First-principles data

Compound  Space group  Case  Functional  Remark  Result  experiment
Cs2PbCl6  Fm-3m  ε_biax = -2.4% in the (001) plane  DFT-PBEsol  -  lowest optical-branch frequency at the BZ center (negative for an imaginary mode) 38.85 1/cm  -
KAlSi  F-43m  -  DFT-r2SCAN  doubtful: it includes the strain energy of another functional's geometry  formation energy per atom 0.35 eV/atom  -
BaAl2Si2  Pnma  -  DFT-r2SCAN  -  ρ_calc 3.51 g/cc; energy above the convex hull of competing phases -88 meV atom⁻¹; cohesive energy (E_coh) 4.08 eV/atom; N(EF) 0.071 per eV per atom  -
AuNbS2  P-6m2  -  DFT-r2SCAN  -  formation energy per atom -0.95 eV/atom  -
antiperovskite La3AlN  Pm-3m  -  DFT-r2SCAN  -  net magnetic moment μ 0.00 μ_B/atom  -
rock-salt HfN  Fm-3m  [001] axis strained uniaxially by +1%  DFT-r2SCAN  -  lowest optical-branch frequency at the BZ center (negative for an imaginary mode) 464.2 1/cm  -
UNi2B2  I4/mmm  -  DFT-r2SCAN  -  ρ_calc 10.47 g/cc; cohesive energy (E_coh) 5.75 eV/atom; N(EF) 0.70 per eV per atom  -
PuFeC2  Amm2  -  the free ion's multiplets  -  μ_eff (free f ion, 300 K) 1.4 μ_B  -
K3(BH4)Cl2  I-4m2  -  DFT-HSE06  -  calculated band-gap energy 6.86 eV  -
ZrVGe2  P4/mmm  -  DFT-r2SCAN  doubtful  formation energy per atom -0.30 eV/atom  -
MgAl2Se4  R-3m  -  r2SCAN+rVV10, with polar phonons by Feynman's polaron  -  large-polaron mass m_pol (electrons) 0.224 mₑ  -
CrB-type YSi  Cmcm  -  DFT-r2SCAN  -  net magnetic moment μ 0.00 μ_B/atom  -
NaSrBO3  P21/c  -  DFT-r2SCAN  -  calculated band-gap energy 4.60 eV  -
ordered HgS0.5Se0.5  P3m1  -  DFT-PBEsol  without LO-TO splitting  highest optical phonon frequency at Γ 243 1/cm  -
Sr2HfSnO6  C2/m  -  DFT (LDA)  -  calculated widest DOS gap near the Fermi level EF 4.385 eV; calculated ε(lowest unoccupied) − ε(highest occupied) 4.385 eV  -
trigonal YOF  -  under an applied pressure of 10 GPa  DFT-HSE06  -  calculated band-gap energy 6.86 eV  YOF (R-3m) at ambient pressure: band gap = 7.2 eV (powder)